{"compound": "Li2CuP", "space_group": "P63/mmc", "method": "PBE", "mass density [g/cc]": 3.32, "energy relative to the most stable decomposition products [meV atom⁻¹]": -61, "energy of cohesion [eV atom⁻¹]": 3.14, "N(EF) [per eV per atom]": 0.10}
{"compound": "rhenium(VI) oxide", "space_group": "P-31c, #163", "method": "PBE", "enthalpy of formation [eV atom⁻¹]": -1.58, "measured": "ReO3 (Pm-3m): formation enthalpy = -605 kJ/mol (298 K)"}
{"compound": "ZnBeTe2", "space_group": "P-4m2, #115", "method": "HSE06", "calculated band gap [eV]": 2.53}
{"compound": "YScTa2O8", "space_group": "P2", "system": "-1% uniaxial strain along [010]", "method": "rVV10", "calculated minimum direct band gap [eV]": 4.276}
{"compound": "Y2InGe2", "space_group": "P4/mbm", "method": "r2SCAN, for the best-conducting or the mean polarisation", "remark": "above a zero of ε1 at 0.98 eV that is too damped to count", "lowest plasmon energy for the most conductive or the average polarisation [eV]": 14.54}
{"compound": "CrAsTe", "space_group": "Pca21, #29", "method": "PBE", "mass density [g/cc]": 6.49, "energy relative to the most stable decomposition products [meV atom⁻¹]": 24, "energy of cohesion [eV atom⁻¹]": 3.31}
{"compound": "rutile magnesium difluoride", "system": "at 9 GPa", "method": "LDA", "V/N [Å3/atom]": 9.9, "measured": "MgF2 (P42/mnm) at ambient pressure: volume = 10.88 Å³/atom (diffraction)"}
{"compound": "Ba2InO2N", "space_group": "Cmc21, #36", "method": "r2SCAN+rVV10", "net magnetization [μB per atom]": 0.00}
{"compound": "Zr2PTe2", "space_group": "R-3m, #166", "method": "r2SCAN+rVV10, from the optical spectrum", "plasma frequency of the conduction electrons [eV]": 3.62}
{"compound": "PdTeS", "space_group": "Cc, #9", "method": "r2SCAN+rVV10", "enthalpy of formation [eV atom⁻¹]": -0.32}
{"compound": "LiBe5H11", "space_group": "P21/c, #14", "method": "r2SCAN", "calculated Eg^dir [eV]": 4.68}
{"compound": "Cd4S2SeTe", "space_group": "Cm, #8", "system": "-3% biaxial strain in the (001) plane", "method": "PBEsol", "calculated minimum direct band gap [eV]": 0.270}
{"compound": "double perovskite Ca2FeOsO6", "system": "transition: Curie", "method": "PBE force theorem", "Weiss constant θ from force-theorem Jij [K]": -766, "energy width of the spin-wave dispersion within the force-theorem approach [meV]": 283, "magnon stiffness calculated with the force theorem [meV Å²]": 585}
{"compound": "TaH2", "space_group": "P63mc", "method": "PBEsol", "V/N [Å3/atom]": 7.5}
{"compound": "sphalerite (zinc monosulfide)", "system": "-0.75% biaxial strain in the (110) plane", "method": "PBEsol", "static relative permittivity": 8.9, "measured": "ZnS (sphalerite, F-43m): static permittivity = 8.32 (single crystal, clamped (constant strain))"}
{"compound": "Co2Pd2Pt6Si", "space_group": "P4/mmm, #123", "method": "r2SCAN", "enthalpy of formation [eV atom⁻¹]": -0.24}
{"compound": "LiTa2O5(OH)", "space_group": "Pmn21", "method": "r2SCAN+rVV10", "mass density [g/cc]": 7.37, "energy of cohesion [eV atom⁻¹]": 6.50}
{"compound": "CaCo2Ni2B4", "space_group": "P42mc, #105", "system": "no spin", "method": "r2SCAN", "mass density [g/cc]": 6.12, "energy of cohesion [eV atom⁻¹]": 5.37, "N(EF) [per eV per atom]": 0.459}
{"compound": "rock-salt SnSb", "space_group": "Fm-3m", "method": "PBEsol", "mass density [g/cc]": 7.081, "nearest-neighbor distance averaged over all atoms [Å]": 3.044, "a [Å]": 6.087, "mean distance between the antimony site and the 6 closest atoms [Å]": 3.044, "measured": "density = 6.94 g/cm³ (B1), a = 6.13 Å (NaCl type)"}
{"compound": "tellurium pentoxide", "space_group": "P21, #4", "method": "r2SCAN", "DOS effective mass of electrons mde [m0]": 1.48, "lightest principal electron mass [m0]": 0.56, "largest principal value of the conduction-band effective mass tensor [m0]": 4.29, "energy separation to the next conduction band at the CBM [eV]": 2.23, "m*_DOS,h [m0]": 5.31, "minimum eigenvalue of the hole effective-mass tensor [m0]": 2.18}
{"compound": "CaBeB", "space_group": "Pmma, #51", "method": "r2SCAN+rVV10", "enthalpy of formation [eV atom⁻¹]": 0.08}
{"compound": "NbTa3", "space_group": "P4/mmm, #123", "method": "vdW-DF2", "electronic DOS in a window of about ±0.2 eV centered on the Fermi energy [states/eV per atom]": 1.549, "⟨vF⟩ [10⁵ m/s]": 4.755}
{"compound": "H3C–Si(O)–Si–OH dimers at −2% strain", "method": "PBE", "sum of the strain and steric energies [eV per dimer]": 1.21, "ionization energy (IE) [eV]": 4.15}
{"compound": "HfSiC2", "space_group": "R3m, #160", "system": "-2.4% biaxial strain in the (0001) plane", "method": "r2SCAN", "a [Å]": 3.220, "c lattice constant [Å]": 16.88, "mass density [g/cc]": 7.581, "nearest-neighbor distance averaged over all atoms [Å]": 1.951, "shortest Hf nearest-neighbour distance [Å]": 2.078, "longest Hf bond length in the first coordination shell [Å]": 2.225}